| formula | symmetry | case | measured | method | result |
|---|---|---|---|---|---|
| rhombohedral Mn5O8 | R-3 | double counting: following, kelvin: 600 | - | PBEsol+DMFT at 600 K, paramagnetic | paramagnetic DFT+DMFT gap 1.5 eV; maximum persistent local magnetic moment along one axis in the paramagnetic state (DMFT) 3.9 μ_B; largest single-axis instantaneous local moment from dynamical mean-field theory 4.00 μ_B |
| monoclinic Rb3GeO3 | C2/m | - | - | r2SCAN meta-GGA | formation energy per atom -1.69 eV atom⁻¹ |
| trigonal CdGa2I8 | P-3 | - | - | r2SCAN meta-GGA | DOS effective mass of electrons m_de 0.28 m0; minimum directional electron effective mass 0.28 m0; largest principal value of the conduction-band effective mass tensor 0.30 m0; splitting between the lowest and next conduction bands at the conduction band minimum 0.95 eV; hole density-of-states effective mass 5.47 m0; lowest hole effective mass in any crystal direction 3.21 m0 |
| KTaO3 | Pm-3m | +0.75% biaxial strain in the (001) plane | unstrained KTaO3 (Pm-3m): band gap 3.5 eV (powder, diffuse reflectance) | HSE06@PBE | theoretical electronic band gap 3.90 eV |